{"formula": "PtSiSb2", "sg": "P2_1/c, monoclinic", "xc": "r²SCAN+rVV10", "formation energy [eV/atom]": -0.34}
{"formula": "Sc3N2S", "sg": "P-3m1, trigonal", "xc": "r2SCAN", "mean Bader basin volume (Sc) [Å³]": 9.4, "mean Bader basin volume (N) [Å³]": 14.9, "mean Bader basin volume (S) [Å³]": 21.7}
{"formula": "AgVOF4", "sg": "P2_1/c, monoclinic", "case": "electron transport", "xc": "r²SCAN + SOC", "remark": "The undoped crystal's own electrons and holes change the coefficient by 10 μV/K or more up to 10¹⁸ per cm³ at 900 K, and the second set's often at heavier doping and lower temperature too. Those values hang on the gap, and on giving electrons and holes the same relaxation time. r2SCAN usually makes a gap too narrow. HSE06 gives these bands a gap of 3.22 eV; The electrons are so heavy that they may hop rather than move in bands, which the calculation assumes", "highest power factor over relaxation time (300 K) [×10¹⁰ W/(m K² s)]": 2.7, "highest power factor over relaxation time (600 K) [×10¹⁰ W/(m K² s)]": 1.7, "highest power factor over relaxation time (900 K) [×10¹⁰ W/(m K² s)]": 1.2}
{"formula": "La5Pd2As", "sg": "I4/mcm", "xc": "r2SCAN", "states at the Fermi level [per eV per atom]": 1.06}
{"formula": "MnGaAl3", "sg": "Imma", "xc": "r2SCAN", "magnetic moment [μB/atom]": 0.00}
{"formula": "RbLi2SbBr6", "sg": "R-3, rhombohedral", "xc": "PET-MAD-S 1.6 (machine-learned potential)", "lowest optical phonon at the zone centre (negative if imaginary) [cm⁻¹]": 38.16}
{"formula": "Pd6Ag2B", "sg": "Fm-3m, cubic", "xc": "r2SCAN", "elastic constant (C11) [GPa]": 197, "elastic constant (C12) [GPa]": 137, "elastic constant (C44) [GPa]": 52.9}
{"formula": "MgV2O2F6", "sg": "P1, triclinic", "xc": "HSE06", "electronic permittivity": 2.65, "refractive index": 1.63, "birefringence": 0.282, "reflectance below the gap": 0.057, "electronic polarisability [Å³ per formula unit]": 12.7}
{"formula": "Tl5BiSe4", "sg": "C2/m, monoclinic", "xc": "r²SCAN+rVV10", "nearest neighbours (Bi–Se) [Å]": 2.92, "nearest neighbours (Tl–Se) [Å]": 2.95}
{"formula": "BeMgCd2Te4", "sg": "P-42m, tetragonal", "case": "+0.8% (001) biaxial strain", "xc": "PET-OMAD-S (machine-learned potential)", "energy relative to the unstrained cell [meV/atom]": 0.558, "mean in-plane stress, positive in tension [GPa]": 0.351}
{"formula": "HgC4N2H4Cl2", "sg": "C2/m, monoclinic", "expt.": "volume = 13.67 Å³/atom (293 K, diffraction)", "xc": "r²SCAN+rVV10", "volume [Å³/atom]": 12.8}
{"formula": "Ni", "sg": "I4/mmm, tetragonal", "xc": "r2SCAN", "mean Bader charge (Ni) [e]": 0.00}